Calculated properties

compound  space group  method  result  lab value
Cu$_{2}$CdSnS$_{3}$Se  #9  MACE-MPA-0 (machine-learned potential)  E$_{f}$ -0.34 eV atom⁻¹  -
KSbSe$_{2}$  #2  optB86b-vdW  V/N 30.3 Å³ per atom  volume 30.48 Å³/atom (diffraction)